First-principles data

Calculations on In4AlAs5 (#160) with r²SCAN yield a lattice constant a of 4.257 angstrom, a c of 52.20 angstrom, a mass density of 5.234 g/cm³ and a mean nearest-neighbour distance of 2.583 angstrom.

Calculations on As substituting for C (site 3 of 3) in AgC4N3 (Ima2) (1 in 32) with r2SCAN+D3(BJ) yield a lattice constant a of 7.928 angstrom, a cell length b of 9.736 angstrom, a c of 6.269 angstrom, a d_avg (doped site to nearest atom) of 1.701 angstrom and a change in cell volume per atom of 0.853 %.

With r²SCAN, we obtain for Co6HfZrTiSi6 (#42) a lattice constant a of 5.211 angstrom, a cell length b of 9.568 angstrom, a c of 15.62 angstrom, a mass density of 7.161 g/cm³ and a mean nearest-neighbour distance of 2.337 angstrom.

With r²SCAN, we obtain for GaAl5P5As (#8) (-1% biaxial strain in the (001) plane) a lattice constant a of 16.79 angstrom, a cell length b of 3.858 angstrom, a c of 7.836 angstrom, a mass density of 2.920 g/cm³, a mean nearest-neighbour distance of 2.365 angstrom and a smallest first-neighbour distance of arsenic of 2.409 angstrom.

With r²SCAN, we obtain for the point defect Lu_In in corundum-type In2O3 (#167) (1 in 12) a lattice constant a of 5.529 angstrom, a c of 14.63 angstrom, a mean dopant-site bond length (CN = 6) of 2.234 angstrom and a change in cell volume per atom of 0.646 %.

With r²SCAN, we obtain for MgNb2B6 (#191) a lattice constant a of 5.330 angstrom, a c of 3.357 angstrom, a mass density of 5.528 g/cm³ and a mean nearest-neighbour distance of 1.995 angstrom.

With HSEsol, we obtain for chalcopyrite MgSiP2 (I-42d) a lattice constant a of 5.700 angstrom and a c of 10.094 angstrom. When MgSiP2 (I-42d) is measured, a = 5.718 Å (chalcopyrite, 298 K).

With GGA-PBEsol, we obtain for YFeB (#129) (+3% biaxial strain in the (001) plane) a lattice constant a of 3.631 angstrom, a c of 7.298 angstrom, a mass density of 5.369 g/cm³, a mean nearest-neighbour distance of 2.279 angstrom and an ε_zz (z normal to the (001) plane) of -2.851 %.

With r²SCAN, we obtain for Ag3CuS2 (#88) (-0.8% biaxial strain in the (001) plane) a lattice constant a of 9.129 angstrom, a c of 10.98 angstrom, a mass density of 6.549 g/cm³, a mean nearest-neighbour distance of 2.335 angstrom, a smallest first-neighbour distance of silver of 2.440 angstrom and a longest Ag bond length in the first coordination shell of 2.826 angstrom. In the lab, unstrained Ag3CuS2 (jalpaite, I41/amd) shows a density of 6.827 g/cm³ (X-ray density from cell).

With r²SCAN, we obtain for In3As2Sb (Cmc21) a lattice constant a of 4.418 angstrom, a cell length b of 22.92 angstrom and a c of 7.263 angstrom.

With GGA-PBEsol, we obtain for Ca2Nb2O7 (#12) a lattice constant a of 6.735 angstrom, a cell length b of 9.645 angstrom, a c of 5.466 angstrom, a mass density of 3.601 g/cm³, a mean nearest-neighbour distance of 1.935 angstrom and an interaxial angle β in the conventional cell of 100.9 °. As measured, Ca2Nb2O7 (phase not stated) has a density of 4.39 g/cm³.

With r²SCAN, we obtain for Ag substituting for Al in MnAl (Pm-3m) (1 in 16) a lattice constant a of 3.048 angstrom, a mean dopant-site bond length (CN = 8) of 2.703 angstrom and a change in cell volume per atom of 1.636 %.

Calculations on Ge4SPoTe2 (#42) with HSE yield a lattice constant a of 8.183 angstrom, a cell length b of 11.82 angstrom, a c of 8.895 angstrom, a mass density of 6.073 g/cm³, a mean nearest-neighbour distance of 2.658 angstrom and a smallest first-neighbour distance of polonium of 2.956 angstrom.

With r²SCAN, we obtain for the point defect Zr_Nb in TaNbW2 (#123) (1 in 8) a lattice constant a of 3.231 angstrom, a c of 6.473 angstrom, a mean dopant-site bond length (CN = 8) of 2.835 angstrom and a change in cell volume per atom of 0.603 %.

With HSE, we obtain for Pb4Cd2S3Se3 (#12) a lattice constant a of 7.285 angstrom, a cell length b of 12.51 angstrom, a c of 7.288 angstrom, a mass density of 7.421 g/cm³, a mean nearest-neighbour distance of 2.835 angstrom and an interaxial angle β in the conventional cell of 110.9 °.

With r²SCAN, we obtain for ScZrBi (#139) a lattice constant a of 4.237 angstrom and a c of 16.20 angstrom.

Calculations on LiScTaCoCu2Al3 (#6) with r²SCAN yield a lattice constant a of 6.240 angstrom, a cell length b of 3.838 angstrom, a c of 6.343 angstrom, a mass density of 6.135 g/cm³, a mean nearest-neighbour distance of 2.474 angstrom and an interaxial angle β in the conventional cell of 117.0 °.

With r²SCAN, we obtain for neighborite (NaMgF3) a lattice constant a of 5.483 angstrom, a cell length b of 7.623 angstrom and a c of 5.319 angstrom. Measurements on NaMgF3 (Pnma) find a = 5.492, b = 7.674, c = 5.365 Å (diffraction, on the paper's own axes).

With r2SCAN+D3(BJ), we obtain for C12H4Br4O2 (#14) (at 2 GPa) a lattice constant a of 4.594 angstrom, a cell length b of 10.44 angstrom, a c of 12.32 angstrom, a mass density of 2.899 g/cm³, a mean nearest-neighbour distance of 1.329 angstrom and a smallest first-neighbour distance of carbon of 1.078 angstrom.

With r²SCAN, we obtain for Nb2RuIrO8 (Imm2) (+1.5% biaxial strain in the (001) plane) a lattice constant a of 6.889 angstrom, a cell length b of 6.898 angstrom, a c of 5.792 angstrom, a mass density of 7.325 g/cm³, a mean nearest-neighbour distance of 1.981 angstrom and a smallest first-neighbour distance of niobium of 1.921 angstrom.

With revTPSS, we obtain for ZrGeTe4 (Cmc21) a lattice constant a of 3.972 angstrom, a cell length b of 16.173 angstrom and a c of 11.012 angstrom. In experiments on it, a = 3.986, b = 15.95, c = 11.021 Å (orthorhombic layered, single crystal XRD, on the paper's own axes).

With HSE06+D3, we obtain for Pb2CdI6 (#162) (at 3 GPa) a lattice constant a of 7.517 angstrom, a c of 6.619 angstrom, a mass density of 6.605 g/cm³, a mean nearest-neighbour distance of 3.021 angstrom, a smallest first-neighbour distance of iodine of 2.983 angstrom and a longest I bond length in the first coordination shell of 3.153 angstrom.

With GGA-PBEsol, we obtain for orthorhombic CuGeO3 a lattice constant a of 8.523 angstrom, a cell length b of 2.957 angstrom and a c of 4.875 angstrom. Experiment gives it a = 8.47 Å (295 K, b of the source's Pbmm setting, on the paper's own axes).

Calculations on beta-NaFeO2-type LiGaS2 with GGA-PBE yield a lattice constant a of 6.596 angstrom, a cell length b of 7.918 angstrom and a c of 6.300 angstrom. Measurements on it find a = 6.516, b = 7.864, c = 6.221 Å (powder X-ray diffraction, on the paper's own axes).

With r²SCAN, we obtain for PbCdSn2Se4 (P2/m) a lattice constant a of 7.304 angstrom, a cell length b of 4.235 angstrom, a c of 7.347 angstrom, a mass density of 6.766 g/cm³, a mean nearest-neighbour distance of 2.959 angstrom and an interaxial angle β in the conventional cell of 109.5 °.

With r2SCAN+D3(BJ), we obtain for C12Cl8N4O2 (#12) a lattice constant a of 9.285 angstrom, a cell length b of 6.743 angstrom, a c of 13.13 angstrom, a mass density of 2.084 g/cm³, a mean nearest-neighbour distance of 1.436 angstrom and an interaxial angle β in the conventional cell of 91.00 °.

Calculations on the point defect Cl_Br (next to 1 Pd) in Cs2PdHgBr6 (#139) (1 in 24) with HSE yield a lattice constant a of 7.991 angstrom, a c of 11.43 angstrom, a d_avg (doped site to nearest atom) of 2.331 angstrom and a change in cell volume per atom of -0.520 %.

Calculations on Mg2SnO4 (#12) (-0.75% uniaxial strain along [100]) with r²SCAN yield a lattice constant a of 10.73 angstrom, a cell length b of 3.171 angstrom, a c of 5.139 angstrom, a mass density of 4.826 g/cm³, a mean nearest-neighbour distance of 1.970 angstrom and a smallest first-neighbour distance of oxygen of 1.960 angstrom. Measurements on unstrained Mg2SnO4 (spinel, Fd-3m) find a density of 4.864 g/cm³ (X-ray density).

With HSE, we obtain for MgCd4Se5 (#160) (-1.2% biaxial strain in the (0001) plane) a lattice constant a of 4.268 angstrom, a c of 53.37 angstrom, a mass density of 5.141 g/cm³, a mean nearest-neighbour distance of 2.623 angstrom, a smallest first-neighbour distance of selenium of 2.576 angstrom and a longest Se bond length in the first coordination shell of 2.657 angstrom.

With revPBE+D3, we obtain for L12 Fe3Pt (#221) a lattice constant a of 3.689 angstrom. In the lab, it shows a = 3.727 Å.

With r²SCAN, we obtain for WZ AlAs (at 3 GPa) a lattice constant a of 3.956 angstrom, a c of 6.509 angstrom, a mass density of 3.837 g/cm³, a mean nearest-neighbour distance of 2.426 angstrom, a smallest first-neighbour distance of arsenic of 2.426 angstrom and a longest As bond length in the first coordination shell of 2.435 angstrom. Measurements on AlAs (F-43m) at ambient pressure find a density of 3.73 g/cm³ (300 K).

With HSE, we obtain for Al2GeS (I-42d) (at 6 GPa) a lattice constant a of 5.424 angstrom, a c of 11.05 angstrom, a mass density of 3.242 g/cm³, a mean nearest-neighbour distance of 2.359 angstrom, a smallest first-neighbour distance of sulfur of 2.355 angstrom and a longest S bond length in the first coordination shell of 2.355 angstrom.